Calculated properties

## ScPo in #194
PBEsol results
cell volume per atom: 27.0 Å^3/atom
measured: volume = 26.50 Å³/atom (diffraction)